Simulation summary

formula	space group	system	theory	average volume per atom [A^3/atom]	experiment
LiLuTi2O6	Pnma	-	r²SCAN	10.1	-
MnCoGe₂	P2₁, No. 4	-	r²SCAN	13.0	-
Sc₆Zn₂CO	Fm-3m, No. 225	-	r²SCAN	17.3	-
WC-type NbN	P-6m2, No. 187	at a pressure of 2.5 GPa	PET-OMAD-S (machine-learned potential)	10.6	NbN (P-6m2) at ambient pressure: volume 10.44 Å³/atom (diffraction)
Cu2TiP2	P-3m1	-	PBEsol	13.9	-
Rb₂AsOF₅	I4mm, No. 107	-	HSE06	18.2	-
NiTi₂Te₄	P2/c, No. 13	-	r²SCAN	23.4	-
HfZr2Pt4As4	Pm	-	LDA	17.4	-
Zn3Ag	P-6m2	-	HISS	15.4	-
Ti2Mn3Sb2	R3m	-	r²SCAN	17.6	-
Zr₆SnN	R-3, No. 148	-	r²SCAN	20.6	-
Zr6PdIn	Pm-3	-	LDA	19.9	-
CaAg₃Au₂	C2/m, No. 12	-	r²SCAN	20.0	-
ScIr₂Ga	Fm-3m, No. 225	-	MS-B86bl	15.0	-
C₈H₁₆N₂O₈S₂	P-1, No. 2	-	PET-MAD-S 1.6+D3(BJ) (machine-learned potential)	8.9	volume 9.32 Å³/atom (295 K, diffraction)
RbLaSnBr₆	P312, No. 149	-1% biaxial strain parallel to (11-20)	PET-OMat-S (machine-learned potential)	43.5	-